DFT results

Q: What does r2SCAN+rVV10 give for titanium(III) oxychloride (Pmmn)?
A: The mass per unit volume is 3.26 g/cm³, the formation energy with respect to competing phases is 4 meV/atom and the energy of cohesion is 5.70 eV per atom.
When it is measured, the density is 3.14 g/cm³ (FeOCl type, 293 K, pycnometry).

Q: What does r2SCAN+D4 give for (SCl3)(PCl6) (P3)?
A: The mass per unit volume is 1.54 g/cm³.

Task: estimate the r2SCAN+rVV10 result for BiCdO<sub>2</sub>Br (Cmcm).
Answer: mass per unit volume 7.61 g/cm³, formation energy with respect to competing phases 44 meV/atom and energy of cohesion 3.48 eV per atom

Q: What does r2SCAN+U+rVV10 give for layered Li<sub>2</sub>MnO<sub>3</sub>?
A: The mass per unit volume is 3.97 g/cm³ and the formation energy with respect to competing phases is -85 meV/atom.
As measured, Li2MnO3 (C2/m) has a density of 3.868 g/cm³ (monoclinic C/2m, powder, pycnometry).

Q: What does DFT (r2SCAN) give for Ba<sub>4</sub>GeTe<sub>2</sub> (Cc)?
A: The mass per unit volume is 5.19 g/cm³, the formation energy with respect to competing phases is 24 meV/atom and the energy of cohesion is 3.83 eV per atom.

Task: estimate the r2SCAN+rVV10 result for UCI (C2/m).
Answer: mass per unit volume 8.58 g/cm³, formation energy with respect to competing phases -41 meV/atom and energy of cohesion 5.80 eV per atom

Q: What does DFT (r2SCAN) give for MnAlAs2 (I-42d)?
A: The mass per unit volume is 4.14 g/cm³, the formation energy with respect to competing phases is 188 meV/atom, the energy of cohesion is 3.49 eV per atom and the DOS at E<sub>F</sub> is 0.22 per eV per atom.

Task: estimate the DFT (r2SCAN) result for vanadium tungsten aluminum silicide (VW<sub>8</sub>AlSi<sub>2</sub>) (P4<sub>2</sub>/mmc).
Answer: mass per unit volume 15.04 g/cm³, energy of cohesion 6.93 eV per atom and DOS at E<sub>F</sub> 0.446 per eV per atom

Q: What does DFT (r2SCAN) give for C15 CaIr2 (Fd-3m)?
A: The mass per unit volume is 13.21 g/cm³, the formation energy with respect to competing phases is 21 meV/atom, the energy of cohesion is 5.97 eV per atom and the DOS at E<sub>F</sub> is 0.61 per eV per atom.

Task: estimate the DFT (PBEsol) result for L10 PdZn (P4/mmm).
Answer: mass per unit volume 10.41 g/cm³, mean NN distance 2.625 angstrom, unit-cell edge length a 2.867 angstrom, lattice constant c 3.335 angstrom and average Pd-site bond length (12 nearest neighbors) 2.705 angstrom
As measured, it has a = 2.899, c = 3.346 Å (diffraction).

Task: estimate the DFT (r2SCAN) result for vanadium rhenium boride (VRe<sub>5</sub>B<sub>2</sub>) (Amm2).
Answer: mass per unit volume 17.17 g/cm³, formation energy with respect to competing phases 13 meV/atom, energy of cohesion 7.17 eV per atom and DOS at E<sub>F</sub> 0.49 per eV per atom

Task: estimate the DFT (r2SCAN) result for Rb<sub>4</sub>Ti<sub>3</sub>Si<sub>4</sub>O<sub>16</sub> (R3m).
Answer: mass per unit volume 3.20 g/cm³, formation energy with respect to competing phases 42 meV/atom and energy of cohesion 5.94 eV per atom